DFT results

1. ZrNi2Sn in P6_3/mmc, no. 194: r2SCAN meta-GGA volume 15.9 Å³/atom [observed: ZrNi2Sn (Fm-3m): volume 15.45 Å³/atom (diffraction)]
2. Pr3Pd6Sb5 in Pmmn, no. 59: r2SCAN meta-GGA volume 22.1 Å³/atom
3. Mo2C in Pnma: DFT (PBEsol) volume 12.2 Å³/atom
4. Ta7Ru16Al9 in Fm-3m, no. 225: r2SCAN meta-GGA volume 14.4 Å³/atom
5. CaAl2Ge2 in P-3m1, no. 164: r2SCAN meta-GGA volume 21.5 Å³/atom [observed: volume 21.68 Å³/atom (293 K, diffraction)]
6. TiNbMnCo in P4mm, no. 99: r2SCAN meta-GGA volume 13.8 Å³/atom
7. barium americate (BaAmO3) in C2/c, no. 15: r2SCAN meta-GGA volume 16.7 Å³/atom
8. Co2CuAl3 in P4/mmm, no. 123, ε_biax = +0.75% in the (100) plane: DFT (PBEsol) volume 11.9 Å³/atom
9. HP1-silicon disulfide in P2_1/c, no. 14, under uniaxial strain of +1.6% in the [010] direction: DFT-LDA volume 21.6 Å³/atom [observed: unstrained SiS2 (I-42d): volume 21.34 Å³/atom (diffraction)]
10. LaYUO6 in P-31c, no. 163: r2SCAN meta-GGA volume 16.0 Å³/atom
11. Al5In3 in Amm2: HSE06 hybrid DFT volume 21.8 Å³/atom
12. HfVO4F in C2/m, no. 12: r2SCAN meta-GGA volume 13.3 Å³/atom
13. Ag2CdSnTe2SSe in P1: DFT (PBEsol) volume 28.7 Å³/atom
14. RaSr(O2)2 in C2/m, no. 12: r2SCAN meta-GGA volume 16.9 Å³/atom
15. Ni2MnS3 in P6_3/mmc, no. 194: r2SCAN meta-GGA volume 15.0 Å³/atom
16. Ba2In2Se5 in Pbca: HSE06+D3 volume 29.4 Å³/atom [observed: volume 30.57 Å³/atom (diffraction)]